DFT results

Cs2InTiI6 (C2/m) by HSE06 → computed band gap 1.73 eV
Au2Cu3NiSn2 (Amm2) by LDA → density of electronic states g(E) within roughly 0.2 eV on either side of the Fermi level 0.400 states/eV per atom
4H-SiC/amorphous Hf0.5Si0.5O1.22N0.52 interface by r2SCAN with hybrid band edges (remark: a learned potential made the glass) → hole tunneling barrier 1.35 eV
eta-carbide-type Ti3Zn3O by r2SCAN → rms atomic displacement of titanium per Cartesian direction at 298 K 0.069 angstrom, rms atomic displacement of zinc per Cartesian direction at 298 K 0.077 angstrom, rms atomic displacement of oxygen per Cartesian direction at 298 K 0.069 angstrom
NiSnSb2S6 (P-3m1) by r2SCAN+rVV10 → largest atomic magnetic moment 1.33 μB, saturation magnetization 0.00 T, absolute spin polarisation at the Fermi level 0.00 %, energy of the lowest non-ferromagnetic order relative to the ferromagnetic state -9 meV per magnetic atom
Cr3FeCo4 (I4/mmm), -3% (001) biaxial strain by PBEsol+DMFT → long-time d-shell moment in the paramagnet (maximum over sites) 0.516 μB, maximum short-time (τ = 0) d-shell moment 1.985 μB, quasiparticle mass enhancement factor m*/mb 1.481
strontium magnesium tungstate (P21/c) by r2SCAN → W 5d orbital occupancy per atom 3.1, band center ε_5d − E_VBM of occupied W states -4.14 eV, O 2p orbital occupancy per atom 5.1, band center ε_2p − E_VBM of occupied O states -2.05 eV
BaCu2Se2(101) with a Ge(111) overlayer, lattice match 2 by r2SCAN+rVV10 → interface separation energy 1.38 J m-2, minimum interfacial distance 2.35 angstrom, potential step due to the interface dipole 0.476 eV
Pt11Al5 (P2/m), neutral V_Al defect (next to 2 Al and 10 Pt), 32-atom supercell, Pt-rich conditions by r2SCAN+SOC (remark: doubtful: it includes the strain energy of another functional's geometry) → E_f 0.50 eV
Cs2ZnI4 (Pnma) by r2SCAN+rVV10 → EFG Vzz (Zn) 0.52 ×10²¹ V/m², asymmetry parameter of the electric field gradient at Zn 0.41, unsigned quadrupole coupling constant (QCC) of Zn 1.54 MHz, frequency of the uppermost Zn NQR line 0.449 MHz
Na3Tl3CrO8 (R-3m) by r2SCAN shifted to the HSE06 gap → computed absorption onset energy minus bandgap 0.32 eV, direct-transition absorption onset at α = 10 × 10⁴ cm⁻¹ 2.95 eV, 589 nm absorption coefficient due to k-conserving transitions 3.2 per μm, ideal solar conversion efficiency of a 0.5 micron thick PV cell without phonon-assisted absorption 16.7 %
NaInTe2 (I4/mcm) by B3LYP → cell volume per atom 34.5 Å³/atom; vs experiment: volume = 31.53 Å³/atom (diffraction)
FeCoCu2Be3 (I4mm), double counting: fixed, bands: r2scan, kelvin: 600 by r2SCAN+DMFT at 600 K with a fixed double counting, paramagnetic → charge gap of the paramagnetic DMFT solution 0.0 eV, largest persistent on-site moment along one axis in the paramagnetic DMFT solution 1.28 μB, largest single-axis instantaneous local moment from dynamical mean-field theory 2.01 μB
Mg14MnAl (P-6m2) by r2SCAN → nearest-neighbour Mg–Mg distance 3.07 angstrom, closest Mg–Mn contact distance 3.08 angstrom, closest Mg–Al contact distance 3.09 angstrom
ordered In1.5Al0.5O3 (Ia-3), (111) facet by r2SCAN → surface semilocal ionization energy 6.72 eV, surface electron affinity at the semilocal level 4.58 eV
Y2Pt4Al3Ge (P-4m2), neutral V_Y defect, 30-atom cell, chemical potentials of the pure elements by MS1 (remark: doubtful: it includes the strain energy of another functional's geometry) → E_f 4.42 eV
Ni4ZnAl3 (P4/mmm) by PET-OMat-S (machine-learned potential) (remark: without LO-TO splitting) → highest phonon wavenumber at q = 0 (without LO–TO splitting) 344 cm⁻¹
Cd3ZnO4 (P-43m), +1% biaxial strain in the (110) plane by MACE-MPA-0+D3(BJ) (machine-learned potential) → energy difference ΔE with respect to the unstrained lattice 1.177 meV per atom, mean in-plane stress σ∥ (positive = tensile) 1.246 GPa
Sr2B2O5 (P21/c) by r2SCAN → cell volume per atom 13.7 Å³/atom; vs experiment: volume = 13.58 Å³/atom (diffraction)
AgHg2GaS4 (I-42m), Nd on Hg's site by HSE06 (remark: 4f levels left out) → (+1/0) level relative to the valence band maximum 1.19 eV, donor ionization energy (+1/0) 0.00 eV
silver tetrathiophosphate (Pmn21), Cl_S defect, 4b (0.22, 0.66, 0.57) by HSE06 → (+1/-1) level relative to the valence band maximum 1.30 eV, (+1/-1) level's depth below the conduction band minimum 0.94 eV
TmAl3 (Pm-3m) by r2SCAN → DOS at the Fermi level 0.28 per eV per atom
L12 AgAu3 by r2SCAN → average Bader charge of Ag 0.30 e, average Bader charge of Au -0.10 e
LaOsGe3 (I4mm) by r2SCAN → perceptual lightness L* 78, a* (CIELAB colour) 1, yellowness (b*) 4, chroma C* 4
KC6O3NH2Cl2 (P-1), (010) facet, terminated by O over H, from the bulk band edges by r2SCAN+rVV10 → surface electron affinity 4.00 eV
HgSn (Pm-3m) by HSE03 → computed band gap 0.00 eV; vs experiment: HgSn (phase not stated): band gap = 0 eV (a metal, no gap)
NaCaLuH6 (P-6), +1.6% biaxial strain parallel to (11-20), zero out-of-plane strain by r2SCAN → energy difference ΔE with respect to the unstrained lattice 1.855 meV per atom, mean in-plane stress σ∥ (positive = tensile) 2.033 GPa
NdPO4(001) with a PtSi(100) overlayer by r2SCAN+rVV10 (remark: this method failed a lab check: work of separation) → interface separation energy 0.88 J m-2
FrPmSe2 (R-3m) by r2SCAN+rVV10 (remark: 4f levels left out) → energy above the convex hull 0.0 meV per atom, ρ 6.33 g/cm^3, E_form (SOC) -1.988 eV atom⁻¹
NaSmTe2 (R-3m), (10-17) facet by r2SCAN+rVV10 → E_surf 0.48 J m-2
Sr2CaCu3O6 (P4/mmm) by r2SCAN+U → mean Bader atomic volume of strontium 17.2 Å3, mean Bader atomic volume of calcium 10.9 Å3, mean Bader atomic volume of copper 13.8 Å3, mean Bader atomic volume of oxygen 12.9 Å3
C8H10 (P21/c) by r2SCAN+rVV10 → electron DOS effective mass 3.0 m0, effective DOS Nc (T = 300 K) 1.3e+20 cm^-3, energy offset of the second conduction band from the first 0.00 eV, hole effective mass mp* 9.3 m0, valence-band density-of-states effective mass 15 m0, valence band effective density of states Nv at 300 K 1.5e+21 cm^-3